First-principles data

We ran r2SCAN+rVV10 on NaTl₂AlF₆ in Fm3̄m, no. 225 and found that its density is 6.78 g/cm³, its energy above competing phases is -36 meV/atom and its cohesive energy is 4.51 eV/atom.
We ran DFT (PBEsol) on BAl2P3 in P3m1 and found that its density is 2.501 g/cm³, its mean distance to the nearest neighbour is 2.168 Å, its lattice constant a is 3.637 Å, its lattice constant c is 9.141 Å and its mean distance from the B site to its 4 nearest neighbours is 2.129 Å.
When B1 CdS is calculated with r2SCAN meta-GGA, the density is 5.883 g/cm³, the mean distance to the nearest neighbour is 2.732 Å, the lattice constant a is 5.464 Å and the mean distance from the S site to its 6 nearest neighbours is 2.732 Å. Experimentally, it has a = 5.464 Å (powder). Experimentally, CdS (P63mc) has a density of 4.9 g/cm³.
We ran r2SCAN+rVV10 on BiThTe in P4/nmm, no. 129 and found that its density is 10.13 g/cm³, its energy above competing phases is -33 meV/atom, its cohesive energy is 4.89 eV/atom and its states at Fermi level is 0.48 per eV per atom.